DFT results

We ran r2SCAN+rVV10 on Bi2CuPaS6 (R3, No. 146) and found that its cell volume per atom is 25 Å³/atom. We ran DFT-r2SCAN on Nb5Cu (Cmmm) and found that its cell volume per atom is 17 Å³/atom. When ordered Hg0.4Zn0.6S0.4Te0.6 (R3m, No. 160) ((10-10) biaxial strain, ε = +1%) is calculated with PET-OMat-S (machine-learned potential), the cell volume per atom is 29 Å³/atom. When monoclinic wolframite-type CuWO4 ((010) biaxial strain, ε = +2%) is calculated with DFT-HSE06 (remark: not the ground state), the cell volume per atom is 11 Å³/atom. In the lab, unstrained CuWO4 (P-1) shows a volume of 11.02 Å³/atom (diffraction).